First-principles data

Ga3In3SSe5, Ga-site Ge (GeGa) (next to 1 In, 2 S and 1 Se) in a sheet, substituted fraction x = 1/9 by r2SCAN+rVV10 (remark: doubtful: it includes the strain energy of another functional's geometry) => ΔE_sub 1.7 eV
Sb2Te3 [P-3m1], electrons by HSE06 + spin-orbit coupling => absolute Seebeck coefficient S(T = 600 K) at doping level N = 1e+18 cm⁻³ -124 μV K⁻¹, absolute Seebeck coefficient S(T = 600 K) at doping level N = 1e+19 cm⁻³ -240 μV K⁻¹, absolute Seebeck coefficient S(T = 600 K) at doping level N = 1e+20 cm⁻³ -108 μV K⁻¹
Mg4Pd2In3 [C2/m] by r2SCAN => volume 20 A^3/atom
NiHf2S4 (nickel hafnium sulfide) [C2/m] by r2SCAN => net magnetization 0.0 μB per atom
KZnScCl6 (potassium zinc scandium chloride) [P-31c] by HSE06 => calculated minimum direct band gap 5.33 eV, calculated fundamental gap including spin–orbit effects 5.30 eV
4H-Ag, ε_biax = -1% in the (0001) plane by PET-OMAD-S (machine-learned potential) => min. optical phonon freq. at Γ (imag. as negative) 57.98 cm⁻¹
CaAl12O19 (calcium aluminum oxide) [P63mc] by r2SCAN => phonon free energy at 50 K 90 meV atom⁻¹, phonon free energy at 100 K 89 meV atom⁻¹, phonon free energy at 200 K 85 meV atom⁻¹, phonon free energy at 298 K 76 meV atom⁻¹, phonon free energy at 600 K 15 meV atom⁻¹, phonon free energy at 1000 K -117 meV atom⁻¹
MnRuAl [P4/nmm], on the lattice of MnFeAl by optB88-vdW+SOC => calculated Eg 0.0 eV
Li2NaBN2 [I4/mmm] by optB88-vdW => calculated Eg 2.2 eV
Zr4GaSb (zirconium gallium antimonide) [P4/mcc] by r2SCAN => ε″ (interband, 0.5 eV) 43, ε″ (interband, 0.75 eV) 45, ε″ (interband, 1 eV) 33, ε″ (interband, 1.25 eV) 24, ε″ (interband, 1.5 eV) 22, ε″ (interband, 2 eV) 20
KAsH4 [C2] by PBEsol => hole conductivity effective mass (directional harmonic mean) 0.411 m_0, Hill shear modulus 6.72 GPa, E_VRH 16.91 GPa, VRH Poisson's ratio 0.258, polycrystalline longitudinal sound velocity 3.016 km s⁻¹
Rb4NaMn3Br12 (rubidium sodium manganese bromide) [Im-3m] by r2SCAN+U+rVV10 => manganese site moment 4.36 μB
Li2FeCl4 (lithium iron chloride) [Imma] by r2SCAN+U => convex hull distance ΔE_hull 0.0 meV atom⁻¹, mass density 2.50 g cm⁻³
GaSbO4 [P21/c] by r2SCAN => r.m.s. amplitude of vibration of gallium parallel to the a axis at 298 K 0.061 Å, root mean square displacement (RMSD) of Ga along the crystallographic b axis at 298 K 0.067 Å, u_rms of Ga along c at 298 K 0.063 Å, r.m.s. amplitude of vibration of antimony parallel to the a axis at 298 K 0.051 Å, root mean square displacement (RMSD) of Sb along the crystallographic b axis at 298 K 0.051 Å, u_rms of Sb along c at 298 K 0.049 Å
Ru2P2S [Pbcn] by r2SCAN+rVV10 => mass density 6.54 g cm⁻³, E_hull (compound itself excluded from the hull) 264 meV atom⁻¹, energy of cohesion 5.18 eV atom⁻¹
F-43m AlAs(110) on I4/mmm Bi2O2Se(103) by r2SCAN+rVV10 => interfacial work of separation 1.22 J/m², smallest cross-interface atomic separation 1.73 Å, interface dipole Δ 0.82 eV
LiAgMnI4 (lithium silver manganese iodide) [I-4] by r2SCAN+U+rVV10 => Li phonon band center 286 cm⁻¹, Ag phonon band center 68 cm⁻¹, Mn phonon band center 152 cm⁻¹, I phonon band center 73 cm⁻¹
Gd2TiMoO8 (gadolinium titanium molybdenum oxide) [I-4] by r2SCAN => valence band effective density of states Nv at 300 K 8e+20 cm^-3, valence-band separation Ev1 − Ev2 within the VBM spin channel 0.00 eV, splitting between the highest spin-up and highest spin-down valence states 0.00 eV
Rh2GaSi2 (rhodium gallium silicide) [C2/m] by PBEsol => density of states N(E) averaged over approximately EF ± 0.4 eV 0.250 states/eV per atom, highest Gamma-point phonon wavenumber of the calculated cell 398.6 cm⁻¹
wurtzite CdTe, ε_biax = +1% in the (11-20) plane by SevenNet-l3i5 (machine-learned potential) => min. optical phonon freq. at Γ (imag. as negative) 27.68 cm⁻¹
ordered GeSe0.75S0.25 [P-1], electron transport by r2SCAN + spin-orbit coupling (remark: The undoped crystal's own electrons and holes change the coefficient by 10 μV/K or more up to 10¹⁸ per cm³ at 900 K, and the second set's often at heavier doping and lower temperature too. Those values hang on the gap, and on giving electrons and holes the same relaxation time. r2SCAN usually makes a gap too narrow. HSE06 gives these bands a gap of 1.43 eV) => max. power factor/τ (T = 300 K) 25 ×10¹⁰ W/(m K² s), max. power factor/τ (T = 600 K) 58 ×10¹⁰ W/(m K² s), max. power factor/τ (T = 900 K) 84 ×10¹⁰ W/(m K² s)
Zr3Pd4 intermetallic [R-3], Pd-site Cu (CuPd) (site 2 of 3), substituted fraction x = 1/16 by PBEsol => density of states N(E) averaged over approximately EF ± 0.4 eV 0.789 states/eV per atom
P63/mmc Tc(0001)/P42/mnm ZnF2(101) by r2SCAN+rVV10 with HSE06 band edges (remark: this method failed a lab check: a barrier's change between two metals on one substrate) => Schottky barrier to the conduction band 1.79 eV, Schottky barrier to the valence band 4.36 eV
simple cubic Bi by MACE-MPA-0 (machine-learned potential) => volume 35 A^3/atom; vs lab value: Bi (R-3m): volume = 35.39 Å³/atom (diffraction)